Calculations on C1 F2 Sc2 in P-3m1 with r2SCAN+SOC yield a calculated lowest direct bandgap of 1.706 eV.

Calculations on Ca1 Cu1 Sc1 Se1 Te2 in Cmcm with r2SCAN with spin–orbit coupling (remark: The undoped crystal's own electrons and holes change the coefficient by 10 μV/K or more up to 10¹⁸ per cm³ at 600 K and up to 10¹⁹ at 900 K, and the second set's often at heavier doping and lower temperature too. Those values hang on the gap, and on giving electrons and holes the same relaxation time. r2SCAN usually makes a gap too narrow. HSE06 gives these bands a gap of 0.84 eV) yield an a-axis electrical conductivity per relaxation time σ/τ of the undoped material at 300 K of 0.00050 ×10¹⁸ per Ω m s, an a-axis electrical conductivity per relaxation time σ/τ of the undoped material at 600 K of 0.087 ×10¹⁸ per Ω m s, an a-axis electrical conductivity per relaxation time σ/τ of the undoped material at 900 K of 0.66 ×10¹⁸ per Ω m s, an intrinsic b-axis conductivity per unit relaxation time (σb/τ) at T = 300 K of 0.00022 ×10¹⁸ per Ω m s, an intrinsic b-axis conductivity per unit relaxation time (σb/τ) at T = 600 K of 0.041 ×10¹⁸ per Ω m s and an intrinsic b-axis conductivity per unit relaxation time (σb/τ) at T = 900 K of 0.31 ×10¹⁸ per Ω m s.

With r2SCAN+rVV10, we obtain for cesium nickel tungsten sulfide (Cs2NiWS4) in Fddd an atomic volume of 28.4 Å³ per atom.

With DFT (r2SCAN), we obtain for the (10-11) facet of titanium gallium nitride (Ti6GaN) in R-3 (Ti-terminated, with Ti and Ti beneath) a workfunction of 3.44 eV.

Experiment gives CaNiSi2O6 (C2/c) a refractive index of 1.7362 (clinopyroxene, at 589 nm, least principal value). With r2SCAN+U and HSE06, we obtain for Ni-diopside (CaNiSi2O6) an ion-clamped dielectric constant of 3.03, a lattice contribution to the permittivity ε_latt of 5.19, a refractive index of 1.74, a double refraction of 0.037, a reflectivity below the band gap of 0.073 and an electronic polarizability of 10.5 Å³ per formula unit.

Calculations on VMo2N3 in Pmn21 with DFT (r2SCAN) yield a heat of formation of -0.78 eV/atom.

Calculations on CsZnAs in P-6m2 with LAK yield an atomic volume of 32.2 Å³ per atom.

Calculations on Ge1 Lu2 O5 in C2/c with DFT (r2SCAN) yield a B/G ratio of 1.61, a longitudinal sound velocity of 4.56 km/s, a transverse wave speed cT of 2.66 km/s, an average elastic wave velocity vm of 2.95 km/s, a Debye temperature of 369 K and a lower limit of lattice thermal conductivity of 0.97 W/m-K.

Calculations on nickel tin sulfide (NiSnS) in P2_13 with DFT (r2SCAN) yield an opaque-surface solar absorptance α_sol of 49 %, a daylight transmittance of a 10 nm film of 24 % and a mean imaginary part of the interband dielectric function from 800 to 2500 nm of 20.

When C3 S8 (P-1) at ambient pressure is measured, the volume is 20.98 Å³/atom (diffraction). With rVV10, we obtain for C3 S8 in P-1 (1 GPa) an atomic volume of 19.4 Å³ per atom.

With DFT (r2SCAN), we obtain for S2 Sc6 Se3 Te1 in C2/m a ratio of absorption cross-section to particle volume for a small sphere suspended in water at wavelengths of 400 to 700 nm of 31 μm²/μm³ and a ratio of absorption cross-section to particle volume for a small sphere suspended in water at wavelengths of 700 to 1350 nm of 8.7 μm²/μm³.

With hybrid DFT (HSE06), we obtain for Mn_Nb in niobium arsenide (NbAs2) in C2/m (1 out of 16) (remark: doubtful: it includes the strain energy of another functional's geometry) a ΔE_sub of 2.53 eV.